First-principles data

Formula	Symmetry	Functional	Mean atomic volume [A^3/atom]	observed
cubic Cs₂SnI₆	Fm3̄m	r2SCAN	46	volume 43.67 Å³/atom (293 K, diffraction)
orthorhombic RbAgS	Cmcm	r2SCAN	30	-